Computed values

* Sc6CoNi (Fmmm, orthorhombic): GGA-PBEsol volume 19.4 Å³/atom
* CrPt3 (P63/mmc): r²SCAN volume 14.9 Å³/atom; vs observed: CrPt3 (Pm-3m): volume = 14.52 Å³/atom (diffraction)
* ordered In0.5Ga0.5As0.5P0.5 (Cc, monoclinic): PET-OMAD-S (machine-learned potential) volume 23.9 Å³/atom
* BiO2 (C2/c): SevenNet-0 (machine-learned potential) volume 15.0 Å³/atom; vs observed: volume = 13.98 Å³/atom (diffraction)
* ordered Ga0.625Al0.375P (Amm2, orthorhombic), -2% axial strain in the [001] direction: GFN1-xTB (tight binding) volume 21.9 Å³/atom
* Ru2Ta2C3 (P-1, triclinic): PET-OMat-S (machine-learned potential) volume 12.0 Å³/atom
* BaZrNbSe5 (P-1, triclinic): r²SCAN+rVV10 volume 26.2 Å³/atom
* NbTiMoCo (P4mm, tetragonal): PET-OMat-S (machine-learned potential) volume 15.2 Å³/atom
* Hg5SnSe4Te2 (Pmm2, orthorhombic): PET-OMAD-S (machine-learned potential) volume 25.2 Å³/atom
* V5Pd (Cmmm, orthorhombic), at p = 4.5 GPa: HSE volume 13.0 Å³/atom
* Cr7Ir (I4/mmm, tetragonal): SevenNet-0 (machine-learned potential) volume 12.1 Å³/atom
* 1T-niobium ditelluride, at p = 1 GPa: optB88-vdW volume 27.8 Å³/atom; vs observed: NbTe2 (C2/m) at ambient pressure: volume = 26.20 Å³/atom (diffraction)
* TaRuS4 (Pmn21, orthorhombic): r²SCAN+rVV10 volume 18.9 Å³/atom
* Mn2AlSi (P4/mmm, tetragonal): HSE volume 11.7 Å³/atom
* PmGd2N3 (P-3m1, trigonal): r²SCAN volume 15.8 Å³/atom
* Y2InBiO7 (Ama2, orthorhombic): r²SCAN volume 13.5 Å³/atom
* ordered PbS0.5Te0.5 (C2/m, monoclinic): r²SCAN volume 30.5 Å³/atom
* SrZn(CO3)2 (R-3): r²SCAN volume 11.6 Å³/atom
* Sb2Au2Sn (P3m1, trigonal): MS0 volume 24.1 Å³/atom
* ordered Mg0.5Cd0.25Zn0.25Se0.75S0.25 (Cm, monoclinic): r²SCAN volume 25.1 Å³/atom
* Mg2CoSe3 (Cmc21, orthorhombic): r²SCAN+U volume 25.1 Å³/atom
* Pd2ZrSn (Fm-3m): optB88-vdW volume 18.2 Å³/atom
* ordered OsSbTe0.5S0.5 (P-1, triclinic): GGA-PBEsol volume 20.3 Å³/atom
* CsCl-type strontia: r²SCAN volume 14.9 Å³/atom; vs observed: SrO (Fm-3m): volume = 17.19 Å³/atom (298 K, diffraction)